antifluorite potassium sulphide was studied in BLYP, where its lattice constant a equals 7.567 Å. Experiment gives K2S (Fm-3m) a = 7.406 Å (cubic).
monoclinic C₃H₄I₂O₂ [P2₁/c, #14] was studied in HSE06+D3, where its lattice constant a equals 12.78 Å, its lattice constant b equals 6.647 Å, its lattice constant c equals 8.968 Å, its density equals 2.901 g/cm³, its mean distance to the nearest neighbour equals 1.291 Å and its β of the conventional cell equals 101.6 °.
tetragonal Si₃Ge₇ [I4̄m2, #119] was studied in HSE06 hybrid DFT, where its lattice constant a equals 3.960 Å, its lattice constant c equals 27.94 Å, its density equals 4.493 g/cm³, its mean distance to the nearest neighbour equals 2.417 Å, its shortest distance from Si to its first shell of neighbours equals 2.379 Å and its longest distance from Si to its first shell of neighbours equals 2.409 Å.
Lu substituting for In in InNbO4 [C2/m] (1 in 6) was studied in r2SCAN meta-GGA, where its lattice constant a equals 13.25 Å, its lattice constant b equals 3.901 Å, its lattice constant c equals 6.985 Å, its mean distance from the doped site to its 6 nearest neighbours equals 2.205 Å and its change in volume per atom equals 0.612 %.
C incorporated on the N sublattice (C_N) (site 4 of 5) in monoclinic scandium aluminum nitride (ScAl₄N₅) [Cm, #8] (site fraction 1/15) was studied in r2SCAN meta-GGA, where its lattice constant a equals 10.44 Å, its lattice constant b equals 3.172 Å, its lattice constant c equals 7.813 Å, its mean distance from the doped site to its 4 nearest neighbours equals 2.030 Å and its change in volume per atom equals 1.070 %.
tetragonal InNd₄SbS₉ [P4₃2₁2, #96] was studied in optB88-vdW, where its lattice constant a equals 10.175 Å and its lattice constant c equals 28.082 Å. Measurements on InNd4SbS9 (P43212) find a = 10.072, c = 27.829 Å (293 K, diffraction).
Within r2SCAN meta-GGA, Al substituting for Mg in MgCdZn2O4 [P-42m] (1 in 4) is found to have a lattice constant a of 4.712 Å, a lattice constant c of 4.598 Å, a mean distance from the doped site to its 4 nearest neighbours of 1.794 Å and a change in volume per atom of -0.396 %.
Within HSE06 hybrid DFT, orthorhombic Pb₄SrSe₄S [Immm, #71] is found to have a lattice constant a of 4.351 Å, a lattice constant b of 6.138 Å, a lattice constant c of 21.77 Å, a density of 7.222 g/cm³ and a mean distance to the nearest neighbour of 3.056 Å.
orthorhombic TaSr₂NO₃ [Cmcm, #63] (-3.6% equibiaxial strain in (010)) was studied in r2SCAN meta-GGA, where its lattice constant a equals 12.05 Å, its lattice constant b equals 5.946 Å, its lattice constant c equals 5.513 Å, its density equals 7.031 g/cm³, its mean distance to the nearest neighbour equals 2.099 Å and its shortest distance from Sr to its first shell of neighbours equals 2.355 Å.
Within r2SCAN meta-GGA, As incorporated on the Se sublattice (As_Se) (site 3 of 4) in monoclinic Zn₂MgSSe₂ [Cm, #8] (site fraction 1/8) is found to have a lattice constant a of 20.92 Å, a lattice constant b of 4.001 Å, a lattice constant c of 6.894 Å, a mean distance from the doped site to its 4 nearest neighbours of 2.433 Å and a change in volume per atom of -0.092 %.
Within r2SCAN meta-GGA, rutile vanadium dioxide [P4₂/mnm, #136] is found to have a lattice constant a of 4.540 Å, a lattice constant c of 2.831 Å, a density of 4.721 g/cm³ and a mean distance to the nearest neighbour of 1.910 Å. In experiments on it, a = 4.54 Å (rutile, X-ray diffraction) and the density is 4.65 g/cm³ (tetragonal, theoretical density).
Within r2SCAN+D3, monoclinic SbTeI (antimony telluroiodide) [C2/m, #12] is found to have a lattice constant a of 13.894 Å, a lattice constant b of 4.254 Å, a lattice constant c of 9.380 Å and a cell angle β of 129.12 degrees. Experimentally, it has a = 13.698, b = 4.229, c = 9.191 Å (monoclinic, single crystal, single-crystal XRD, on the paper's own axes).
Y6ScGaN8 [P2/m] (-3% biaxial strain in the (001) plane) was studied in r2SCAN meta-GGA, where its lattice constant a equals 5.731 Å, its lattice constant b equals 3.270 Å, its lattice constant c equals 11.27 Å, its density equals 6.054 g/cm³, its mean distance to the nearest neighbour equals 2.319 Å and its shortest distance from Sc to its first shell of neighbours equals 2.256 Å.
Within r2SCAN meta-GGA, HfRhIn5 [P4/mmm] is found to have a lattice constant a of 4.570 Å, a lattice constant c of 7.231 Å, a density of 9.407 g/cm³, a mean distance to the nearest neighbour of 2.842 Å, a shortest distance from Rh to its first shell of neighbours of 2.733 Å and a longest distance from Rh to its first shell of neighbours of 2.733 Å.
rhombohedral rubidium europium selenide (RbEuSe₂) [R3̄m, #166] was studied in DFT (PBEsol), where its lattice constant a equals 4.293 Å, its lattice constant c equals 23.46 Å, its density equals 5.260 g/cm³, its mean distance to the nearest neighbour equals 3.049 Å and its mean distance from Se to its 3 nearest neighbours equals 2.924 Å.
Within HSE06 hybrid DFT, NaNO3 [R32] is found to have a lattice constant a of 5.059 Å, a lattice constant c of 8.840 Å, a density of 2.161 g/cm³ and a mean distance to the nearest neighbour of 1.486 Å. When NaNO3 (nitratine, R-3c) is measured, the density is 2.2 g/cm³.